With r²SCAN, we obtain for trigonal scandium titanium telluride ScTiTe<sub>2</sub> in P-3m1, #164 an RMS Fermi velocity v<sub>F</sub>,rms of 2.57 10⁵ m/s, a Drude plasma frequency for E ∥ a of 2.05 eV, an ω<sub>p</sub>,b of 2.05 eV and an ω<sub>p</sub>,c of 1.73 eV.

With r²SCAN, we obtain for monoclinic scandium niobium vanadium oxide Sc<sub>7</sub>NbV<sub>8</sub>O<sub>32</sub> in C2, #5 a G of 39 GPa and an elastic modulus of 108 GPa.

With r²SCAN, we obtain for tetragonal Zr<sub>2</sub>AuGa intermetallic in P4/mmm, #123 an optical reflectivity R at 450 nm of 44 %, an optical reflectivity R at 550 nm of 45 %, an optical reflectivity R at 633 nm of 54 % and an optical reflectivity R at 650 nm of 55 %.

With r²SCAN, we obtain for tetragonal Ti<sub>3</sub>In intermetallic in I4/mmm, #139 a lowest optical phonon frequency at Γ (imaginary shown as negative) of 134.7 cm^-1.

Calculations on tetragonal scandium rhodium antimonide ScRh<sub>2</sub>Sb in P4/mmm, #123 with r²SCAN yield an antimony electric field gradient (V<sub>zz</sub>) of 6.68 ×10²¹ V/m², an electric field gradient asymmetry η at the antimony nucleus of 0.00, a size of the Sb NMR quadrupolar coupling C<sub>Q</sub> of 87.8 MHz and a highest zero-field quadrupole resonance frequency of the Sb nuclei of 26.3 MHz.

With r2SCAN+rVV10, we obtain for orthorhombic C<sub>6</sub>H<sub>7</sub>BrO<sub>3</sub> in P2<sub>1</sub>2<sub>1</sub>2<sub>1</sub>, #19 a V/N of 9.7 A^3/atom. Measurements on it find a volume of 10.18 Å³/atom (200 K, diffraction).

Calculations on monoclinic Ba<sub>8</sub>NiCu<sub>2</sub> intermetallic in C2/m, #12 with r2SCAN+rVV10 yield a slope of ln(magnetic moment) vs. ln(volume) of 0.14 and a K of 10.2 GPa.

With r²SCAN, we obtain for a (100) slab of cubic YMgAu<sub>2</sub> intermetallic in Fm-3m, #225 (YMg-terminated, with 2 Au beneath) an electron work function of 3.25 eV.

Calculations on cubic nickel oxide NiO in Fm-3m, #225 with HSEsol yield a bulk modulus of 232 GPa. As measured, it has a bulk modulus of 192 GPa (low-pressure distorted rock salt, powder, 295 K, synchrotron XRD in diamond anvil cell).

With r2SCAN+U, we obtain for monoclinic silver zinc manganese oxide Ag<sub>2</sub>ZnMnO<sub>4</sub> in P2/m, #10 a number of 4d electrons per silver atom in filled states of 9.7, an Ag 4d-band center vs. VBM (occupied states) of -3.66 eV, a number of 3d electrons per zinc atom in filled states of 9.9, a Zn 3d-band center vs. VBM (occupied states) of -4.84 eV, a number of 3d electrons per manganese atom in filled states of 4.8 and a Mn 3d-band center vs. VBM (occupied states) of -4.82 eV.

With r²SCAN, we obtain for trigonal PbTaSbO<sub>6</sub> in P-31c, #163 a number of 5s electrons per antimony atom in filled states of 0.7, a Sb 5s-band center vs. VBM (occupied states) of -8.43 eV, a number of 5p electrons per antimony atom in filled states of 1.0, a Sb 5p-band center vs. VBM (occupied states) of -5.29 eV, a number of 2p electrons per oxygen atom in filled states of 5.0 and an O 2p-band center vs. VBM (occupied states) of -3.09 eV.

Calculations on Re on SiGe(001) with r2SCAN with HSE06 band edges yield an E<sub>c</sub> − E<sub>F</sub> at the interface of 0.659 eV and an E<sub>F</sub> − E<sub>v</sub> at the interface of 0.375 eV.

With r²SCAN, we obtain for LiYb(CN2)2 in Pbcn an absolute value of the spin moment μ<sub>S</sub> at the Yb site (SOC included) of 0.77 Bohr magnetons and a total spin moment M<sub>spin</sub> with spin–orbit coupling (SOC) of 0.91 μB per formula unit.

Calculations on mobile holes (h⁺) in rhombohedral RbTl(SO<sub>4</sub>)<sub>2</sub> in R32, #155 with HSE06 with spin–orbit coupling yield a peak relaxation-time-normalized power factor at 300 K of 9.6 ×10¹⁰ W/(m K² s), a peak relaxation-time-normalized power factor at 600 K of 15 ×10¹⁰ W/(m K² s) and a peak relaxation-time-normalized power factor at 900 K of 17 ×10¹⁰ W/(m K² s).

Calculations on tetragonal Mg<sub>3</sub>IrAu<sub>2</sub> intermetallic in P4/mmm, #123 with HSE yield a DOS near E<sub>F</sub> (about ±0.2 eV) of 0.223 states/eV per atom, a shear modulus (VRH average) of 47.59 GPa, a polycrystalline Young's modulus (Hill) of 123.8 GPa, a c<sub>11</sub> of 161.3 GPa, a c<sub>12</sub> of 69.24 GPa and a c<sub>13</sub> of 89.26 GPa.

Calculations on Ta3B2 in P4/mbm with r²SCAN yield a V/N of 12.6 A^3/atom.

Calculations on monoclinic Cd<sub>2</sub>Si<sub>2</sub>As<sub>3</sub>P in C2, #5 with r2SCAN+D4 (remark: doubtful: it includes the strain energy of another functional's geometry) yield a ΔH<sub>mix</sub> relative to CdSiP<sub>2</sub> (I-42d) and CdSiAs<sub>2</sub> (I-42d) of 2.964 meV per atom.

Calculations on CsPaWO6 in Imma with r2SCAN shifted to the HSE06 gap yield a n<sub>a</sub>(589 nm) of 2.12, a real part of the refractive index for E ∥ b at 589 nm of 2.13 and a refractive index n<sub>c</sub> at 589 nm of 2.12.

Calculations on orthorhombic NdFeO<sub>3</sub> with r2SCAN+U shifted to the HSE06 gap yield a RI (long-wavelength limit) of 2.21, an electronic part of the relative permittivity (ε<sub>el</sub>) of 4.90, a RI at 589 nm of 2.30, a double refraction at long wavelengths of 0.030, a double refraction for 589 nm light of 0.032 and an Abbe number of 20. As measured, it has an electronic permittivity of 5.34 (orthorhombic perovskite, single crystal, along c, 300 K, IR reflectivity above phonon frequencies) and a size of the birefringence of 0.08 (single crystal, at 0-2.0 THz, between a and c axes, negligible temperature dependence, THz time-domain spectroscopy).

Calculations on Ag2ZrTe3 in C2/m with r2SCAN with spin–orbit coupling (remark: The undoped crystal's own electrons and holes change the coefficient by 10 μV/K or more up to 10¹⁹ per cm³ at 600 K and up to 10²⁰ at 900 K, and the second set's often at heavier doping and lower temperature too. Those values hang on the gap, and on giving electrons and holes the same relaxation time. r2SCAN usually makes a gap too narrow) yield a Seebeck coefficient S of the undoped material at 300 K along the principal axis of lowest conductivity of 390 uV/K, a Seebeck coefficient S of the undoped material at 600 K along the principal axis of lowest conductivity of 205 uV/K and a Seebeck coefficient S of the undoped material at 900 K along the principal axis of lowest conductivity of 131 uV/K.

With r²SCAN, we obtain for orthorhombic manganese antimonide MnSb<sub>4</sub> in Fmmm, #69 a net magnetization of 0.00 μB/atom.

Calculations on rhombohedral CsK2RhCl6 in No. 148 (pressurized to 6 GPa) with HSE yield a lattice parameter a of 6.488 Å, a c-axis lattice parameter of 20.59 Å, a density ρ of 3.497 g/cm³, an average nearest-neighbor distance of 2.511 Å and an average K-site bond length (6 nearest neighbors) of 2.910 Å.

With r²SCAN, we obtain for Ge on Si's site next to a vacancy of Si in 4H-SiC in P63mc (remark: Ge_Si–v_Si(0) can rearrange into a lower defect; Ge_Si–v_Si can rearrange into a lower defect; v_Si can rearrange into a lower defect) an E<sub>bind</sub> for (Ge<sub>Si</sub>–V<sub>Si</sub>)<sup>×</sup> from Ge<sub>Si</sub><sup>×</sup> + V<sub>Si</sub><sup>×</sup> (positive = bound) of -0.03 eV.

Calculations on Fm-3m SnF3(110) on F-43m NdPdBi(110) with r2SCAN+rVV10 yield a work of separation of 1.71 J/m², a shortest film–substrate distance of 2.25 Å and a dipole potential step across the interface of 1.78 eV.

Calculations on Pnma PtSi(011) on I4/mcm TlInSe2(110) with r2SCAN+rVV10 yield a shortest film–substrate distance of 2.41 Å and a dipole potential step across the interface of 1.42 eV.

Calculations on cubic iron ruthenium iridium silicide FeRuIrSi in F-43m, #216 with r²SCAN yield a N(E<sub>F</sub>) with SOC of 0.54 per eV per atom and a SOC-corrected cohesive energy of 5.87 eV atom⁻¹.

With r2SCAN+U, we obtain for monoclinic rubidium cobalt fluoride Rb<sub>2</sub>Co<sub>3</sub>F<sub>8</sub> in C2/m, #12 a m<sub>e</sub>* (DOS) of 21 mₑ, an effective density of states in the conduction band at 300 K of 2.5e+21 per cm³, an energy difference from the first conduction band to the next with the same spin of 0.00 eV, an energy distance to the bottom of the conduction band of opposite spin of 0.18 eV, an effective hole mass of 13 mₑ and a hole density-of-states effective mass of 6.5 mₑ.

With GGA-PBEsol, we obtain for cubic Ti<sub>2</sub>WNi intermetallic in Fm-3m, #225 a lowest optical phonon frequency at Γ (imaginary shown as negative) of 190.6 cm^-1.

With r²SCAN, we obtain for the (111) surface of CaGeO3 perovskite in Pnma an E<sub>surf</sub> of 1.19 J/m².

With r2SCAN+D3(BJ), we obtain for a sheet of WSTe a lattice parameter a of 3.349 Å, an average nearest-neighbor distance of 2.523 Å and a vertical distance between the top and bottom atoms of 3.370 Å.

Calculations on a-Ge<sub>44</sub>Sb<sub>21</sub>Se<sub>12</sub>S<sub>23</sub> (at.%) with r2SCAN+rVV10 (remark: a learned potential made the glass; this method failed its lab check; its conductivities tend to be low) yield an Allen-Feldman thermal conductivity at 100 K of 0.180 W m-1 K-1, an Allen-Feldman thermal conductivity at 150 K of 0.194 W m-1 K-1, an Allen-Feldman thermal conductivity at 200 K of 0.199 W m-1 K-1, an Allen-Feldman thermal conductivity at 250 K of 0.202 W m-1 K-1, an Allen-Feldman thermal conductivity at 400 K of 0.206 W m-1 K-1 and an Allen-Feldman thermal conductivity at 500 K of 0.207 W m-1 K-1.

With r2SCAN with HSE06 band edges, we obtain for As on P's site in CdP4 in P21/c (site 4e at 0.26 0.21 0.75, in the growth that favours it most) a defect formation energy at mid-gap of 0.13 eV.